First-principles data

monoclinic Cr₂S₄V [Cm] | r2SCAN | convex hull distance ΔE_hull: 45 meV per atom | cohesion energy: 4.46 eV/atom | calculated density: 4.06 g/cm^3
post-perovskite Mn₂O₃ | AM05 | electronic density of states near the Fermi level (within about 0.2 eV): 0.409 states/eV per atom | spin polarization near the Fermi level: 49.36 % | largest atomic spin magnetic moment: 4.244 Bohr magnetons; vs experiment: Mn2O3 (Pbca): ordered moment 3.5 μB (for Mn, 2 K, neutron powder diffraction)
hexagonal Al₂Ge₃Li₃ [P6₃/mcm] | r2SCAN | enthalpy of formation: -0.14 eV/atom
orthorhombic CaO₄S [Pmn2₁] | r2SCAN | Bader partial charge averaged over Ca sites: 1.70 e | Bader partial charge averaged over S sites: 4.09 e | Bader partial charge averaged over O sites: -1.45 e
tetragonal AuMoTi [P4/nmm] | HISS+SOC | electronic density of states near the Fermi level (within about 0.2 eV): 0.344 states/eV per atom
monoclinic Ag₆Al [C2/m] | r2SCAN | minimum Ag–Al interatomic distance: 2.82 Å | nearest-neighbour Ag–Ag distance: 2.84 Å
monoclinic Br₆RbSrTi [Cc] | r²SCAN+U+rVV10 | convex hull distance ΔE_hull: 43 meV per atom | calculated density: 4.11 g/cm^3
monoclinic Au₇Ga₃Sn [C2/m] | r2SCAN | Bader partial charge averaged over Au sites: -0.41 e | Bader partial charge averaged over Ga sites: 0.72 e | Bader partial charge averaged over Sn sites: 0.73 e